Ni2Pt5Ga in Pbam, #55; DFT (r2SCAN); atomic volume: 14.1 Å^3/atom
TbCoSi3 in I4mm, #107; r²SCAN + SOC (remark: The undoped crystal's own electrons and holes change the coefficient by 10 μV/K or more up to 10²¹ per cm³ at 300 K, up to 10²¹ at 600 K and up to 10²¹ at 900 K, and the second set's often at heavier doping and lower temperature too. Those values, of which some even have their sign reversed, hang on the overlap, and on giving electrons and holes the same relaxation time); intrinsic conductivity normalised by the relaxation time τ at 300 K: 330 ×10¹⁸ per Ω m s; intrinsic conductivity normalised by the relaxation time τ at 600 K: 340 ×10¹⁸ per Ω m s; intrinsic conductivity normalised by the relaxation time τ at 900 K: 340 ×10¹⁸ per Ω m s
gallium monoarsenide in P4_2/mnm, #136; r²SCAN+rVV10; centre of gravity of the occupied As 4p states with respect to the top of the valence band: -3.03 eV
TaRh3Zn2 in Cmmm, #65; DFT (r2SCAN); N(E_F) including spin-orbit coupling: 0.29 per eV per atom; binding energy per atom relative to free atoms (SOC included): 5.01 eV atom⁻¹
Na3Ca3AlSb4 in P6_3mc, #186; HSE06+D3; formation energy from the elements: -0.85 eV atom⁻¹
TlPaOBr4 in C2/m, #12; r²SCAN+rVV10; nearest-neighbour Pa–O distance: 2.07 Å; nearest-neighbour Pa–Br distance: 2.76 Å; nearest-neighbour Tl–Br distance: 3.42 Å
SrSiO3 in Pm-3m, holes; r²SCAN + SOC; thermopower at 900 K for a doping level of 1e+18 cm⁻³: 828 μV/K; thermopower at 900 K for a doping level of 1e+19 cm⁻³: 630 μV/K; thermopower at 900 K for a doping level of 1e+20 cm⁻³: 432 μV/K; thermopower at 900 K for a doping level of 1e+21 cm⁻³: 237 μV/K
Cu3AsS4 in I-42m, #121; DFT (r2SCAN); Cu 3d orbital occupancy per atom: 9.7; centre of gravity of the occupied Cu 3d states with respect to the Fermi energy: -2.42 eV; As 4s orbital occupancy per atom: 1.6; centre of gravity of the occupied As 4s states with respect to the Fermi energy: -13.36 eV; As 4p orbital occupancy per atom: 2.7; S 3p orbital occupancy per atom: 4.7
C11H12CuMoN2O9P2 in P-1; r²SCAN+rVV10; E_hull: 182 meV atom⁻¹; cohesive energy E_c: 5.08 eV atom⁻¹; ρ: 2.34 g cm⁻³
BaV2As2 in I4/mmm; DFT (r2SCAN); calculated bandgap energy: 0.00 eV
Al5As3Se3 in Pmm2; DFT (r2SCAN); electron effective mass along the a axis: 0.28 m₀; electron effective mass along b: 0.47 m₀; m_e*[001]: 0.49 m₀
C9H10NO12Pr in P-1, #2; r²SCAN+rVV10; average electron effective mass: 6.10 m₀
Ho2O2(CN2) in P-3m1, #164; DFT (r2SCAN); rms displacement of N along c at 298 K: 0.073 Å; root mean square atomic displacement (N, ⊥ c, 298 K): 0.108 Å
ordered NaInBiSb2.5As0.5 in P2_1/m, #11, temperature: 300; DFT (r2SCAN); c-axis lattice thermal conductivity at 300 K from the Boltzmann transport equation with r2SCAN: 0.40 W/m-K
C20H18N4O12S2 in P-1; r²SCAN+rVV10; C 2p orbital occupancy per atom: 2.6; centre of gravity of the occupied C 2p states with respect to the top of the valence band: -5.35 eV; H 1s orbital occupancy per atom: 0.6; centre of gravity of the occupied H 1s states with respect to the top of the valence band: -7.26 eV; O 2p orbital occupancy per atom: 4.8; centre of gravity of the occupied O 2p states with respect to the top of the valence band: -3.92 eV
Rh6Sn5B2 in P-62m; DFT (r2SCAN); average Rh Bader charge: -0.58 e; average Sn Bader charge: 0.66 e; average B Bader charge: 0.09 e
Lu2InGe in Amm2, #38; r²SCAN+SOC; calculated bandgap energy: 0.00 eV
monoclinic Hf2Te(001) on an orthorhombic InPO4(001) substrate; r²SCAN+rVV10 (remark: this method failed a lab check: work of separation); work of separation: 1.57 J m⁻²
type-II clathrate Ge in Fd-3m, As on Ge's site, site 8a at 0.12 0.12 0.12; hybrid DFT (HSE06) (remark: further charges may be stable); E(+/0) - E_VBM: 1.40 eV; E_CBM - E(+/0): 0.02 eV [lab value: Ge (diamond, Fd-3m): defect level below the conduction band = 0.013 eV (for As, donor); Ge (phase not stated): defect level below the conduction band = 0.014 eV (for As, 4.2 K, donor, optical ionization energy, infrared absorption)]
NpPS in Cm, #8; hybrid DFT (HSE06); calculated bandgap energy: 0.21 eV
Tl2Sc2TeS6 in C2/m, #12; r²SCAN+rVV10; average self-force constant of Tl: 26 N/m; average self-force constant of Sc: 128 N/m; average self-force constant of Te: 143 N/m; average self-force constant of S: 94 N/m
Cr2Pd9Au in P4/mmm, #123; DFT (r2SCAN); Cr-site V_zz: 0.76 ×10²¹ V/m²; Cr-site field-gradient asymmetry parameter: 0.00; magnitude of e²qQ/h at the Cr site: 2.74 MHz; maximum chromium nuclear quadrupole resonance (NQR) frequency: 1.37 MHz
SrP2O6 in P21/c, at 600 K; DFT (r2SCAN); frequency below which phonons contribute 50% of κ_L: 80 cm-1; frequency below which phonons contribute 90% of κ_L: 732 cm-1
β′-diarsenic tritelluride; G0W0 with spin-orbit coupling; calculated bandgap energy: 0.54 eV [lab value: As2Te3 (alpha, monoclinic, C2/m): band gap = 0.46 eV]